Within DFT-PBEsol, rock-salt VC (space group Fm-3m) is found to have a volume of 8.7 Å³ per atom. When it is measured, the volume is 9.14 Å³/atom (diffraction).
Within rVV10, GaSSb3Te5 (space group R3m) (at 4 GPa) is found to have a volume of 28.5 Å³ per atom.
BrCl6Os (space group C2/c) was studied in r2SCAN+rVV10, where its volume equals 28.1 Å³ per atom.
Within DFT-r2SCAN, ScPd2InGa2 (space group P-3m1) is found to have a volume of 17.2 Å³ per atom.
Within DFT-r2SCAN, Cs4O6RbRe (space group C2/m) is found to have a volume of 21.4 Å³ per atom.
Ge2SeTe (space group P4/mmm) (ε_[110] = -1%, uniaxial) was studied in rev-vdW-DF2, where its volume equals 24.5 Å³ per atom.
GaO4Ru (space group Cmmm) was studied in DFT-r2SCAN, where its volume equals 10.4 Å³ per atom.
Within r2SCAN+rVV10, C7H5BrO3 (space group P-1) is found to have a volume of 10.9 Å³ per atom. Experiment gives it a volume of 11.36 Å³/atom (120 K, diffraction).
Sb2Sn (space group P-3m1) was studied in DFT-PBEsol, where its volume equals 28.3 Å³ per atom.
Within r2SCAN+rVV10, C16H12BF4FeNO2 (space group P-1) is found to have a volume of 9.9 Å³ per atom.
CuBC4N4 (space group P-43m) was studied in SevenNet-l3i5 (machine-learned potential), where its volume equals 16.0 Å³ per atom.
Within DFT-r2SCAN, CuP2Si (space group I-42d) is found to have a volume of 17.7 Å³ per atom.
Within SevenNet-l3i5+D3(BJ) (machine-learned potential), In2SSe (space group P-6m2) (ε_biax = -1% in the (0001) plane) is found to have a volume of 27.7 Å³ per atom.
Within DFT-r2SCAN, AgTi3 (space group P4/nmm) is found to have a volume of 17.2 Å³ per atom. In experiments on AgTi3 (P4/mmm), the volume is 17.31 Å³/atom (diffraction).
Within DFT (LDA), AgLa2Y (space group P4/mmm) is found to have a volume of 28.1 Å³ per atom.
AlCa3N (space group Pm-3m) was studied in DFT-r2SCAN, where its volume equals 23.4 Å³ per atom.
Within DFT-HSE06, W3Zn2CdAl6 (space group Fmmm) is found to have a volume of 15.2 Å³ per atom.
Br6GeSr (space group Fm-3m) was studied in SOGGA, where its volume equals 40.6 Å³ per atom.
Within DFT-r2SCAN, Co5Ni4Ir (space group P1) is found to have a volume of 11.1 Å³ per atom.
Within DFT-r2SCAN, Au4Ba3Pd4 (space group I-43m) is found to have a volume of 25.2 Å³ per atom.
Within DFT-r2SCAN, Ga3InRh (space group P1) is found to have a volume of 19.4 Å³ per atom.
Within r2SCAN+U, BaLaMnF7 (space group P212121) is found to have a volume of 14.7 Å³ per atom.
Ni3Pd (space group I4/mmm) was studied in DFT-PBEsol, where its volume equals 11.5 Å³ per atom.
Within DFT-r2SCAN, Cr3HfIn2Se16Ti2Tl4 (space group C2) is found to have a volume of 27.1 Å³ per atom.